DFT results

211 MAX phase AlTa2C by optB86b-vdW → effective isotropic shear modulus μ 125 GPa, E (polycrystalline average) 311 GPa, Poisson's ratio (polycrystalline average) 0.241, second-order elastic constant C11 346 GPa, second-order elastic constant C12 120 GPa, second-order elastic constant C13 134 GPa; vs measured: shear modulus = 121 GPa (211 MAX phase), Young's modulus = 292 GPa (polycrystal, experiment), Poisson's ratio = 0.2 (211 MAX phase)
Al8C3N4 in R-3m by HSE06 + spin-orbit coupling → a-axis electrical conductivity per relaxation time σ/τ of the undoped material at 300 K 70 ×10¹⁸ per Ω m s, a-axis electrical conductivity per relaxation time σ/τ of the undoped material at 600 K 71 ×10¹⁸ per Ω m s, a-axis electrical conductivity per relaxation time σ/τ of the undoped material at 900 K 72 ×10¹⁸ per Ω m s